Computed values

Formula  Space group  Case  Method  Remark  Result  measured
Fe₃Ni₄Al  #139  -  r²SCAN  -  interband part of Im ε(ω) at a photon energy of 3 eV 13; interband part of Im ε(ω) at a photon energy of 5 eV 5.9  -
PtPS4  P-1  -  r²SCAN+rVV10  -  electric field gradient Vzz at P -1.74 ×10²¹ V/m²; P-site field-gradient asymmetry parameter 0.24  -
BiMn₂O₂(PO₄)  #62  -  r²SCAN+U  -  energy above the hull (EAH) 0.0 meV/atom; ρ 5.61 g cm⁻³; formation energy with SOC -2.113 eV per atom  -
Mg₃La  #139  -  vdW-DF-cx  -  mean atomic volume 26.7 Å3/atom  Mg3La (Fm-3m): volume 26.29 Å³/atom (diffraction)
Ce3NiS6  Cmc21  -  r²SCAN  -  Fermi-level density of states 1.41 per eV per atom  -
monoclinic hafnium(IV) oxide  -  complex formed by a Sc-for-Hf substitution and a Cu interstitial  HSE  -  double donor level (2+/+) above Ev 0.88 eV; double donor level (2+/+) below Ec 4.81 eV; donor level (+/0) above Ev 2.79 eV; donor level (+/0) below Ec 2.89 eV; transition level (0/2−) above Ev 5.04 eV; transition level (0/2−) below Ec 0.64 eV  -
Ga₇AlS₈  #156  under uniaxial strain of +1% in the [112̄0] direction  r²SCAN+D3(BJ)  -  a-axis lattice constant 3.578 Å; lattice parameter c 31.07 Å; ρ 3.696 g cm⁻³; average nearest-neighbour interatomic distance 2.323 Å; shortest bond length from S to its first coordination sphere 2.306 Å; maximum first-shell S–neighbour separation r_max 2.336 Å  -
Ti₄O  #47  -  r²SCAN  -  interband part of Im ε(ω) at a photon energy of 0.5 eV 49; interband part of Im ε(ω) at a photon energy of 0.75 eV 39; interband part of Im ε(ω) at a photon energy of 1 eV 27; interband part of Im ε(ω) at a photon energy of 1.25 eV 28; interband part of Im ε(ω) at a photon energy of 1.5 eV 31; interband part of Im ε(ω) at a photon energy of 2 eV 28  -
bismuth thiobromide (BiSBr)  #11  -  HISS  -  calculated minimum direct energy gap 2.833 eV; harmonic mean of the directional hole effective masses 1.456 m0  BiSBr (Pnma): smallest direct gap 2.25 eV (nanostructure, optical absorption)
MnTe₂S₆  #12  -  r²SCAN+rVV10  -  effective mass of electrons along the crystallographic b axis 0.98 m0; me* (12° from [101]) 4.9 m0; me* (5° from [101̄]) 11 m0  -
δ-dinickel silicide  -  -  r²SCAN  -  slope of ω(P) for the highest-energy phonon 3.4 cm-1/GPa; −d ln ω_max/d ln V 1.81; minimum of −∂ln ωi/∂ln V over modes with ωi ≥ 50 cm-1 0.6; bulk modulus 209 GPa  bulk modulus 147 GPa (Pbnm, third-order Birch-Murnaghan fit to 75 GPa, X-ray diffraction)
Ta11Al4  P2/m  -  r²SCAN  -  magnetization M 0.00 μ_B/atom  -
GeSi₃  #166  -  MACE-MPA-0 (machine-learned potential)  -  lowest zone-centre optic mode frequency (negative when imaginary) 68.78 1/cm  -
film of β-KBiS₂(101̄4) on SiO₂(100) [I4̄2d]  -  -  r²SCAN+rVV10 with HSE06 band edges  -  ΔEv (film relative to the substrate) 3.79 eV  -
YPd  Pm-3m  -  mBEEF  -  mean atomic volume 21.5 Å3/atom  -
MoCrRh₄  #38  -  r²SCAN  metallic, and in good metals electrons carry most of the heat  Pugh ratio (K/G) 2.05; longitudinal acoustic velocity 6.06 km/s; transverse elastic wave velocity vt 3.29 km/s; average sound speed v_avg 3.67 km/s; Debye characteristic temperature 455 K; κL,min 1.2 W m⁻¹ K⁻¹  -